Calculated properties

Task: estimate the r2SCAN+D3(BJ)-ATM result for wurtzite MgTe in P63mc (+4.5% shear strain between [11-20] and [1-100]).
Answer: lowest ω<sub>opt</sub>(Γ) (< 0 if imaginary) 39.26 cm-1, mean clamped-ion dielectric constant 4.969 and n<sub>∞</sub> (orientational average) 2.229

Q: What does MACE-MPA-0 (machine-learned potential) give for NaAgMgSnS<sub>4</sub> in I-4?
A: The lowest ω<sub>opt</sub>(Γ) (< 0 if imaginary) is 55.31 cm-1.

Q: What does r²SCAN give for GaAl2B2N5 in Cm (+1.8% shear strain between [001] and [010])?
A: The lowest ω<sub>opt</sub>(Γ) (< 0 if imaginary) is 182.0 cm-1.

Q: What does PBEsol give for niobium tungsten ruthenium carbide (NbW<sub>2</sub>RuC<sub>4</sub>) in Cmm2?
A: The lowest ω<sub>opt</sub>(Γ) (< 0 if imaginary) is 182.9 cm-1, the electron-phonon coupling parameter is 0.230 and the electronic mean free path ℓ at room temperature is 9.724 nm.

Task: estimate the Stillinger-Weber (force field) result for Cd5SSeTe3 in Cm.
Answer: lowest ω<sub>opt</sub>(Γ) (< 0 if imaginary) 50.09 cm-1

Q: What does HSEsol give for yttrium platinum phosphide (YPt<sub>3</sub>P) in P4mm (biaxially strained by -3% in the (001) plane, cell otherwise fixed)?
A: The lowest ω<sub>opt</sub>(Γ) (< 0 if imaginary) is 94.02 cm-1.

Q: What does PBEsol give for BeCdSeTe in Pmm2 (uniaxially strained by +0.5% along [001])?
A: The lowest ω<sub>opt</sub>(Γ) (< 0 if imaginary) is 64.19 cm-1.

Task: estimate the MACE-MPA-0 (machine-learned potential) result for the Zr-Ga-Al compound Zr<sub>6</sub>GaAl in P-6m2.
Answer: lowest ω<sub>opt</sub>(Γ) (< 0 if imaginary) 66.74 cm-1

Task: estimate the PBEsol result for In<sub>4</sub>C<sub>2</sub>SSe in I-4.
Answer: lowest ω<sub>opt</sub>(Γ) (< 0 if imaginary) 65.05 cm-1

Task: estimate the r²SCAN result for the Sc-Ag-Al compound Sc<sub>2</sub>AgAl in P4/mmm.
Answer: lowest ω<sub>opt</sub>(Γ) (< 0 if imaginary) 115.8 cm-1

Q: What does r²SCAN give for Ra3Sr3S2O4 in P-1?
A: The lowest ω<sub>opt</sub>(Γ) (< 0 if imaginary) is -34.00 cm-1, the mean clamped-ion dielectric constant is 4.068 and the n<sub>∞</sub> (orientational average) is 2.017.

In experiments on BaWO4 (I41/a), the thermal conductivity is 3 W/(m K) (single crystal, 298 K), the thermal conductivity is 2.32 W/(m K) (in the basal plane, at 323 K, by the laser flash method, on a single crystal) and the thermal conductivity is 2.256 W/(m K) (single crystal, along c, 323.15 K, laser flash diffusivity with measured specific heat and density).
Q: What does PBEsol give for scheelite-type BaWO<sub>4</sub> in I4<sub>1</sub>/a?
A: The lowest ω<sub>opt</sub>(Γ) (< 0 if imaginary) is 58.67 cm-1, the isotropic average of the lattice thermal conductivity tensor at room temperature is 2.163 W/m·K, the κ<sub>ph</sub>(300 K) perpendicular to the c axis is 2.275 W/m·K, the c-axis lattice thermal conductivity at room temperature is 1.938 W/m·K and the average lattice thermal conductivity of the isotopically pure crystal at room temperature is 2.168 W/m·K.

Q: What does PBEsol give for lithium gallium scandium oxide (Li<sub>2</sub>GaScO<sub>4</sub>) in I-4?
A: The lowest ω<sub>opt</sub>(Γ) (< 0 if imaginary) is 203.7 cm-1.

Q: What does r²SCAN give for Zr3C in Immm?
A: The lowest ω<sub>opt</sub>(Γ) (< 0 if imaginary) is 145.4 cm-1.

Q: What does PET-OMat-S (machine-learned potential) give for the Mg-Rh-Cu compound MgRh<sub>6</sub>Cu in C2/m?
A: The lowest ω<sub>opt</sub>(Γ) (< 0 if imaginary) is 111.4 cm-1.

Q: What does HSE06 give for In2S3 in R-3c (+1% biaxial strain in the (10-10) plane, other dimensions held)?
A: The lowest ω<sub>opt</sub>(Γ) (< 0 if imaginary) is 62.35 cm-1.

Q: What does PBEsol give for AgCuCdSiSe<sub>4</sub> in I-4 (uniaxially strained by +2.4% along [110])?
A: The lowest ω<sub>opt</sub>(Γ) (< 0 if imaginary) is 30.93 cm-1.

Q: What does HSE06 give for CuAlTe2 in R3m?
A: The lowest ω<sub>opt</sub>(Γ) (< 0 if imaginary) is 42.76 cm-1.

Q: What does r²SCAN give for CsCl-type CoGa (uniaxially strained by -1% along [001])?
A: The lowest ω<sub>opt</sub>(Γ) (< 0 if imaginary) is 245.0 cm-1.

Q: What does PET-OMAD-S (machine-learned potential) give for In<sub>4</sub>AlP<sub>2</sub>Sb<sub>3</sub> in C2?
A: The lowest ω<sub>opt</sub>(Γ) (< 0 if imaginary) is 49.51 cm-1.

Task: estimate the optB88-vdW result for Si<sub>4</sub>GeC<sub>3</sub> in P-43m (+1.6% biaxial strain parallel to (001)).
Answer: lowest ω<sub>opt</sub>(Γ) (< 0 if imaginary) 216.2 cm-1

Task: estimate the PET-OMat-S (machine-learned potential) result for tantalum zinc carbide (Ta<sub>2</sub>ZnC) in R3m.
Answer: lowest ω<sub>opt</sub>(Γ) (< 0 if imaginary) 98.64 cm-1

Task: estimate the PET-OMat-S (machine-learned potential) result for Na<sub>2</sub>Li<sub>2</sub>SSe in P4mm.
Answer: lowest ω<sub>opt</sub>(Γ) (< 0 if imaginary) 108.0 cm-1, isotropic average of the lattice thermal conductivity tensor at room temperature 2.311 W/m·K, κ<sub>ph</sub>(300 K) perpendicular to the c axis 2.625 W/m·K, c-axis lattice thermal conductivity at room temperature 1.684 W/m·K and average lattice thermal conductivity of the isotopically pure crystal at room temperature 2.359 W/m·K

Task: estimate the PBEsol result for potassium tantalum nitride (KTaN<sub>2</sub>) in I-42d.
Answer: lowest ω<sub>opt</sub>(Γ) (< 0 if imaginary) 79.32 cm-1, mean clamped-ion dielectric constant 5.568, n<sub>∞</sub> (orientational average) 2.360 and birefringence n<sub>∥</sub> − n<sub>⊥</sub> relative to the optic axis 0.069

Q: What does SevenNet-0 (machine-learned potential) give for the Cr-Ir compound Cr<sub>7</sub>Ir in P4/mmm?
A: The lowest ω<sub>opt</sub>(Γ) (< 0 if imaginary) is 53.77 cm-1.

Task: estimate the MACE-MPA-0 (machine-learned potential) result for MgCoO2 in P4/mmm (remark: not the ground state).
Answer: lowest ω<sub>opt</sub>(Γ) (< 0 if imaginary) 146.3 cm-1

Q: What does MACE-MPA-0 (machine-learned potential) give for lutetium tungsten oxide (LuWO<sub>4</sub>) in P2/c (biaxially strained by +2.4% in the (010) plane, cell otherwise fixed)?
A: The lowest ω<sub>opt</sub>(Γ) (< 0 if imaginary) is -66.82 cm-1.

Q: What does PBEsol give for Sc<sub>3</sub>GeSe<sub>2</sub> in Immm (+3% [100] uniaxial strain, lateral dimensions fixed)?
A: The lowest ω<sub>opt</sub>(Γ) (< 0 if imaginary) is 103.6 cm-1.

Task: estimate the PBEsol result for MgZn<sub>3</sub>S<sub>2</sub>Se<sub>2</sub> in Pm.
Answer: lowest ω<sub>opt</sub>(Γ) (< 0 if imaginary) 54.49 cm-1

Task: estimate the PBEsol result for NiAs-type AuSn (biaxially strained by +2.4% in the (0001) plane, cell otherwise fixed).
Answer: lowest ω<sub>opt</sub>(Γ) (< 0 if imaginary) 42.95 cm-1

Task: estimate the rVV10 result for SnPtS2Se2 in P3m1.
Answer: lowest ω<sub>opt</sub>(Γ) (< 0 if imaginary) 28.62 cm-1

Q: What does r²SCAN give for KLi2AsBr6 in R-3?
A: The lowest ω<sub>opt</sub>(Γ) (< 0 if imaginary) is 57.69 cm-1, the mean clamped-ion dielectric constant is 3.402, the n<sub>∞</sub> (orientational average) is 1.844 and the birefringence n<sub>∥</sub> − n<sub>⊥</sub> relative to the optic axis is -0.248.